Computed values

Na3SbSe3 (P213, cubic), 121Sb Mössbauer spectrum; r2SCAN+rVV10; isomeric shift of Sb referred to InSb: -3.81 mm/s; electric quadrupole interaction parameter eQV_zz for antimony: 8.67 mm/s; electric field gradient Vzz at Sb: -19.8 ×10²¹ V/m²; Sb quadrupolar asymmetry parameter ηQ: 0.00
Sn5Ge10Pb (P3m1), +2% biaxial strain in the (0001) plane; rMS-RPBEl; DOS within ~0.4 eV of EF: 0.118 states/eV per atom
ScZrN2 (R-3m, rhombohedral); DFT (r2SCAN); ΔSC: 0.65 meV; relative width of the superconducting gap distribution: 36 %; London penetration length: 37 nm; superconducting coherence length: 190 nm; electronic specific heat coefficient γ including electron-phonon enhancement: 3.5 mJ/(K² mol of formula units); spin-summed Fermi-level DOS: 0.24 per eV per atom
antifluorite lithium sulfide (Fm-3m, cubic); DFT (r2SCAN); shear modulus: 35.3 GPa; Young's modulus of elasticity: 82.8 GPa; Poisson's ratio ν: 0.17; mass density: 1.66 g/cm^3; bulk modulus: 42.4 GPa; universal anisotropy index (5G_V/GR + KV/KR − 6): 0.00; vs measured: density = 1.66 g/cm³ (given as specific gravity), bulk modulus = 41 GPa
MgCd3O4 (Cmmm); DFT (r2SCAN); volume: 12 Å3/atom
C18H16S2 (P21/c, monoclinic); r2SCAN+D3(BJ) (remark: doubtful); hole effective mass mh* harmonically averaged over directions: 2.759 m_e
HfZrCS (P-3m1, trigonal); DFT (r2SCAN); density of states at the Fermi level: 0.16 per eV per atom
NaCa3Bi3 (R3c, rhombohedral); DFT (PBEsol); formation energy: -0.7 eV/atom